Reported measurements

CuSe (P63/mmc, Z = 6, diffraction) was studied experimentally, and its unit cell volume equals 231.7 Å³. LaZn5 (P6/mmm, Z = 1, diffraction) was studied experimentally, and its unit cell volume equals 107.1 Å³.